barium orthovanadate (Ba3V2O8) [R3̄m] | r²SCAN | ρ(300 K) 5.07 g/cc | static bulk modulus B0 78 GPa | 0 K bulk modulus 76 GPa | 300 K bulk modulus 72 GPa | isobaric heat capacity at 300 K 260 J/(mol K) | specific heat (300 K) 0.406 J/(g K) [experiment: density 5.14 g/cm³ (hexagonal, 298 K)]
Sr₂ZrNbO₆ [I4/m] | PBEsol+DMFT | electronic specific-heat coefficient γ 10.15 mJ/(mol K²)
CsCl-type iron monosilicide (FeSi), at 3 gigapascals | PET-OMAD-S (machine-learned potential) | direction-averaged CLTE at 300 K 9.422 ×10⁻⁶ K⁻¹ | mean Gruneisen parameter ⟨γ⟩ (300 K) 2.086 | isobaric heat capacity Cp at T = 300 K 42.64 J/(mol K) | S_298.15 38.48 J/(mol K) [experiment: FeSi (P213) at ambient pressure: linear thermal expansion coefficient 15.7 10⁻⁶/K (polycrystal, 273 K, dilatometry), heat capacity 48.5 J/(mol K) (298 K), standard entropy 44.7 J/(mol K) (298.15 K)]
Al-substituted Pd₃Ga₇ (7 of 14 Ga sites) | r²SCAN (remark: it fails the test of stability) | relative volume of formation -0.716 % | heat of formation -0.481 eV/atom | decomposition energy (compound minus competing phases) 0.095 eV/atom
MnAu2Zn5 [I4/mmm] | r²SCAN | energy above hull (E_hull) 66 meV per atom | cohesive energy per atom 2.32 eV/atom | total DOS at the Fermi energy 0.30 per eV per atom | bare Sommerfeld coefficient 5.60 mJ/(mol K²) | theoretical density 10.79 g/cc | energy of formation including the spin-orbit interaction -0.143 eV/atom
CuRu₂O₆ [P4₂/mnm] | r²SCAN | energy above hull (E_hull) 0.0 meV per atom | cohesive energy per atom 4.73 eV/atom | total DOS at the Fermi energy 0.19 per eV per atom | bare Sommerfeld coefficient 4.14 mJ/(mol K²) | theoretical density 6.43 g/cc
HfZr₅ [P6/mmm] | r²SCAN | energy above hull (E_hull) 1 meV per atom | cohesive energy per atom 5.82 eV/atom | total DOS at the Fermi energy 0.76 per eV per atom | bare Sommerfeld coefficient 10.68 mJ/(mol K²) | theoretical density 7.67 g/cc | energy of formation including the spin-orbit interaction -0.015 eV/atom
InNbO4 [Pnc2] | r²SCAN | constant-volume heat capacity at 50 K 15.0 J/(mol K) | constant-volume heat capacity at 100 K 45.6 J/(mol K) | constant-volume heat capacity at 200 K 90.0 J/(mol K) | constant-volume heat capacity at 298 K 113.4 J/(mol K) | constant-volume heat capacity at 600 K 138.0 J/(mol K) | constant-volume heat capacity at 1000 K 145.2 J/(mol K)
WNi3 [Pm-3n] | PBEsol+DMFT | electronic specific-heat coefficient γ 1.632 mJ/(mol K²)
YPt₅Ge [P4/mmm] | r²SCAN | energy above hull (E_hull) 0.0 meV per atom | cohesive energy per atom 6.04 eV/atom | total DOS at the Fermi energy 0.23 per eV per atom | bare Sommerfeld coefficient 3.71 mJ/(mol K²) | theoretical density 15.94 g/cc | energy of formation including the spin-orbit interaction -0.790 eV/atom
BaMgPd₂Ga₂ [P3̄m1] | r²SCAN | energy above hull (E_hull) 0.0 meV per atom | cohesive energy per atom 3.63 eV/atom | total DOS at the Fermi energy 0.51 per eV per atom | bare Sommerfeld coefficient 7.26 mJ/(mol K²) | theoretical density 6.50 g/cc
LaPdGeN [P4/nmm] | PBEsol+DMFT | electronic specific-heat coefficient γ 3.924 mJ/(mol K²)